[r2SCAN] La₄Ni₃Pd in Pmm2: Im ε_inter at ħω = 3 eV = 13, Im ε_inter at ħω = 5 eV = 6.3
[r2SCAN] shandite Ni₃Pb₂S₂: atomic volume = 18 Å³ per atom [lab value: volume 17.51 Å³/atom (diffraction)]
[r2SCAN+DMFT at 300 K with a fixed double counting] K₃MgHf₂Ti₂Te₁₀ in P1̄, double counting: fixed, bands: r2scan, kelvin: 300: smaller of the magnetic-ion shares of the valence and conduction band edge states in DMFT, taken as 0 when no gap exists or a wide band sets it = 0.00 %
[r2SCAN] NbAu in P4/mmm: minimum Au–Au interatomic distance = 2.88 Å, minimum Nb–Nb interatomic distance = 2.88 Å
[PBEsol+D4] Al₂GaBAs₄ in Pmm2: bulk modulus B = 84 GPa
[HSE06] calcite-type scandium borate (011̄2) in R3̄c, terminated by half a plane of O over half a plane of BO, half a plane of O and Sc, from the bulk band edges: surface EA = 2.9 eV
[r2SCAN] B2 ZrPd: wavelength of the dip in R(λ) = 460 nm, reflectance at the local minimum of the reflection spectrum = 22 %
[r2SCAN] Sr₂Cu₄GaSi₃ in P4̄m2: Sr-4d N(E_F) per eV per Sr atom = 0.41, Cu-3d N(E_F) per eV per Cu atom = 0.14, Ga-4s N(E_F) per eV per Ga atom = 0.080, Ga-4p N(E_F) per eV per Ga atom = 0.40, Si-3p N(E_F) per eV per Si atom = 0.51
[r2SCAN with spin–orbit coupling] Zr₃Al₄C₆ in R3̄m, holes (remark: The undoped crystal's own electrons and holes change the coefficient by 10 μV/K or more up to 10²¹ per cm³ at 300 K, up to 10²¹ at 600 K and up to 10²¹ at 900 K, and the second set's often at heavier doping and lower temperature too. Those values hang on the overlap, and on giving electrons and holes the same relaxation time. r2SCAN can close a real gap. HSE06 gives these bands no gap): Seebeck coefficient at 900 K and a carrier concentration of 1e+18 cm⁻³ = 4 μV K⁻¹, Seebeck coefficient at 900 K and a carrier concentration of 1e+19 cm⁻³ = 4 μV K⁻¹, Seebeck coefficient at 900 K and a carrier concentration of 1e+20 cm⁻³ = 4 μV K⁻¹, Seebeck coefficient at 900 K and a carrier concentration of 1e+21 cm⁻³ = 7 μV K⁻¹
[r2SCAN] 4H-SiC (0001)–Ta₂C interface: interface energy E_int = 1.40 J m-2
[r2SCAN] Nb₂Rh₃Pt₃ in Pmmm (remark: metallic, and in good metals electrons carry most of the heat): bulk modulus divided by modulus of rigidity = 2.06, longitudinal acoustic velocity = 5.52 km s⁻¹, sound velocity v_T (shear mode) = 3.00 km s⁻¹, average speed of sound = 3.34 km s⁻¹, Debye temp. = 403 K, minimum lattice thermal conductivity κ_min = 1.1 W/(m K)
[r2SCAN] CuCrTiSe4 in Imma: ⟨V_Bader⟩(Cu) = 14.9 Å³, ⟨V_Bader⟩(Cr) = 10.8 Å³, ⟨V_Bader⟩(Ti) = 9.8 Å³, ⟨V_Bader⟩(Se) = 27.0 Å³
[optPBE-vdW] ScInTe₂ in P3̄m1, (1+1) SL: DOS near E_F (about ±0.4 eV) = 0.168 states/eV per atom
[r2SCAN+rVV10] C₂₀H₂₄CoN₁₄O₄ in P1̄: electric field gradient V_zz at Co = -13.1 ×10²¹ V/m², Co quadrupolar asymmetry parameter η_Q = 0.77, magnitude of the Co quadrupole coupling constant = 133 MHz, maximum cobalt nuclear quadrupole resonance (NQR) frequency = 26.7 MHz
[r2SCAN with spin–orbit coupling] NiAs-type chromium antimonide: MCA constant = 1.35 MJ/m³, E_MAE = 0.35 meV per magnetic atom
[r2SCAN+U] MgNiSiO₄ in Pnma: spacing between the uppermost valence band and the next one of like spin = 0.00 eV
[r2SCAN] V₂Ni₅Ru in Pbam: CIELAB lightness = 86, CIELAB red-green coordinate a* = 1, color parameter b* = 0.00, chroma C* = 1
[r2SCAN] Hf₃PtAl₃Ge₂ in P6̄2m: germanium 4s occupation number per atom = 1.2, occupied Ge 4s band centre relative to E_F = -9.96 eV, germanium 4p occupation number per atom = 3.0, occupied Ge 4p band centre relative to E_F = -4.04 eV
[r2SCAN] LaGdHf₂O₇ in Imma, neutral La-site vacancy (V_La), at the La-rich extreme: formation energy without structural relaxation = 15.73 eV, change in total magnetization = 1 μB
[r2SCAN+rVV10] C10H16N4Se3 in P21: energy separation between the two highest valence bands = 0.00 eV
[r2SCAN+rVV10] RbSm₂CuSe₄ in Cmcm, at a temperature of 300 K: ω at 50% κ_ph accumulation = 35 1/cm, ω at 90% κ_ph accumulation = 82 1/cm
[r2SCAN] Ge₂C in Imm2: DOS near E_F (about ±0.2 eV) = 0.033 states/eV per atom
[HSE06] hafnium oxide in Pca2₁, Mo incorporated on the Hf sublattice (Mo_Hf): zero-phonon line for electron capture in charge state +1 = 3.63 eV, lattice reorganization energy λ (e⁻ capture, initial q = +1) = 1.04 eV, avg. phonon energy (e⁻ capture at q = +1) = 79 meV, lower bound on the Huang–Rhys factor S for electron capture in charge state +1 = 13.2, classical activation energy for non-radiative electron capture by a centre of charge +1 = 1.61 eV, PL band maximum ħω_max for radiative capture of a CBM electron in charge state +1 = 2.59 eV
[r2SCAN+rVV10] TlPbOI in C2/m: ρ_calc = 7.92 g/cm³, decomposition energy ΔE_d (compound minus competing phases) = 9 meV per atom, crystal binding energy relative to isolated atoms = 3.43 eV atom⁻¹
[r2SCAN] HfTaN in P3̄m1: net spin moment = 0.0 μ_B/atom
[r2SCAN+rVV10] Y₆Pt₂Te₃Se in C2/m: Im ε_inter at ħω = 3 eV = 8.9, Im ε_inter at ħω = 5 eV = 8.9
[r2SCAN] villiaumite (sodium fluoride), at a temperature of 300 K: cubic anharmonic force as a percentage of the harmonic force at classical thermal displacements = 25, percentage contribution of four-phonon processes to the scattering of heat-carrying phonons = 33, percentage contribution of tunneling to thermal conductivity = 1
[r2SCAN] La₂MgIr₄Sn₃ in P4̄m2: electric field gradient V_zz at La = 4.81 ×10²¹ V/m², La quadrupolar asymmetry parameter η_Q = 0.86, magnitude of the La quadrupole coupling constant = 23.9 MHz, maximum lanthanum nuclear quadrupole resonance (NQR) frequency = 4.72 MHz, electric field gradient V_zz at Mg = 0.20 ×10²¹ V/m², Mg quadrupolar asymmetry parameter η_Q = 0.00
[r2SCAN+SOC] GaB₂P₃ (100) in Imm2, 8.4-Å-thick slab: surface EA = 4.8 eV
[r2SCAN+rVV10] PtCrTe4 in P2/m: electric field gradient V_zz at Cr = 1.34 ×10²¹ V/m², Cr quadrupolar asymmetry parameter η_Q = 0.43, magnitude of the Cr quadrupole coupling constant = 4.86 MHz, maximum chromium nuclear quadrupole resonance (NQR) frequency = 2.50 MHz
[r2SCAN with HSE06 band edges] orthorhombic Y2TiO5 in Pnma, interstitial O (remark: further charges may be stable): donor ionization energy (0/1+) = 5.00 eV, E(2-/0) - E_VBM = 2.46 eV, E_CBM - E(2-/0) = 2.73 eV
[r2SCAN] Y₃Pd₁₂Bi in P4/mmm: enthalpy of formation = -0.7 eV atom⁻¹